First-principles data

We ran G0W0 from r²SCAN, with spin-orbit coupling where it matters, averaged at 300 K, over all directions on 3R-tungsten disulfide [#160] and found that its direction-averaged hole mass from G0W0 is 0.67 m0. In the lab, WS2 (single-layer 2H, P63/mmc) shows a hole mass of 0.45 m_e (monolayer, doped, 85 K, ARPES).